Calculated properties

Q: What does DFT-PBEsol give for NiCuAl [No. 107]?
A: The density of states within about 0.2 eV of the Fermi level is 0.446 states/eV per atom, the mean Fermi velocity is 6.587 10⁵ m/s, the elastic constant C11 is 170.9 GPa, the elastic constant C12 is 174.8 GPa, the elastic constant C13 is 148.5 GPa and the elastic constant C33 is 211.3 GPa.

Q: What does r2SCAN+U give for CuCrF6 [No. 11]?
A: The density is 4.16 g/cm³ and the energy above competing phases is 13 meV/atom.

Task: estimate the EAM (force field) result for Al [Fm-3m].
Answer: volume 16.4 Å³ per atom
Experiment gives it a volume of 16.41 Å³/atom (diffraction).

Task: estimate the DFT-PBEsol result for HgZnP [No. 216] (remark: without LO-TO splitting).
Answer: highest zone-center phonon frequency 128 cm⁻¹

Q: What does GLLB-SC give for layered hexagonal aluminium nitride?
A: The hole mass (harmonic mean over directions) is 0.491 m_e.

Task: estimate the r2SCAN+rVV10 result for Th3C2S2 [No. 166].
Answer: density 7.98 g/cm³, energy above competing phases 394 meV/atom and cohesive energy 6.86 eV/atom

Q: What does DFT-PBEsol give for Y3Rh2Ge3 [No. 63]?
A: The formation energy is -1.01 eV per atom.

Q: What does DFT-HSE06 give for Cs3Ag3Sb2 [R-3m]?
A: The computed band gap is 1.85 eV.

Task: estimate the DFT-r2SCAN result for Fe7Co7Si2 [No. 215].
Answer: density 7.99 g/cm³, energy above competing phases 152 meV/atom, cohesive energy 4.84 eV/atom and states at Fermi level 0.41 per eV per atom

Q: What does DFT-r2SCAN give for CeMgRu2B8 [No. 38]?
A: The density is 6.27 g/cm³, the energy above competing phases is 55 meV/atom, the cohesive energy is 6.08 eV/atom and the states at Fermi level is 0.23 per eV per atom.

Task: estimate the HSE03 result for cadmium thiogallate (CdGa2S4) (3 GPa).
Answer: computed smallest direct gap 3.296 eV
Measurements on CdGa2S4 (I-4) at ambient pressure find a smallest direct gap of 3.44 eV (optical absorption).

Task: estimate the DFT-r2SCAN result for ZrAu2Zn [No. 225].
Answer: net magnetic moment 0.00 μB per atom

Q: What does DFT-r2SCAN give for Mg2Rh3Bi [P-3m1]?
A: The volume is 16.0 Å³ per atom.

Task: estimate the DFT-r2SCAN result for Mn2ZnAs2 [No. 10].
Answer: net magnetic moment 0.00 μB per atom

Q: What does DFT-PBEsol give for HfZr2TiN4 [No. 123]?
A: The resistivity at 300 K is 17.0 μΩ cm.

Q: What does r2SCAN+rVV10 give for Ac2InSe4Cl [No. 12]?
A: The density is 6.96 g/cm³, the energy above competing phases is 53 meV/atom and the cohesive energy is 4.71 eV/atom.

Q: What does PW91 give for ordered Mg0.5Hg0.5Se [No. 156] (remark: doubtful: the gap is so narrow that the bands may be inverted)?
A: The mean electron effective mass is 0.04 electron masses.

Q: What does DFT-r2SCAN give for HfRhPt [P4/nmm]?
A: The density is 15.76 g/cm³, the cohesive energy is 6.66 eV/atom and the states at Fermi level is 0.57 per eV per atom.

Q: What does DFT-PBE give for Rb2AlCrO4 [No. 5]?
A: The density is 3.95 g/cm³, the energy above competing phases is 143 meV/atom and the cohesive energy is 4.70 eV/atom.

Task: estimate the optB88-vdW result for a neutral Al-on-Sc antisite (site 1 of 2) in ScAlN2 [C2/m] (24-atom cell, from the pure elements) (remark: doubtful: it includes the strain energy of another functional's geometry).
Answer: formation energy 1.23 eV

Q: What does DFT-PBEsol give for triiron tetraoxide [No. 227] (biaxially strained by -1.6% in the (110) plane) (remark: not the ground state)?
A: The net magnetic moment is 0.86 μB per atom.
Experiment gives unstrained Fe3O4 (spinel, Fd-3m) a saturation moment per atom of 0.583 μB (natural magnetite).

Q: What does DFT-PBE give for GeSiC2 [P-4m2] (+1% biaxial strain in the (100) plane)?
A: The volume is 11.6 Å³ per atom.

Task: estimate the optB86b-vdW result for the Cl_O defect (next to 1 Ge and 2 Si) in ordered Ge0.5Si0.5O2 [No. 65] (sublattice concentration 1/16) (remark: doubtful: the moment doesn't fit the electron count, so bands are partly filled on this k-mesh).
Answer: net spin moment of the cell 0.524 μB and largest spin moment on one atom 0.185 μB

Q: What does DFT-r2SCAN give for barium magnesium carbonate [No. 167]?
A: The computed least direct gap is 4.97 eV.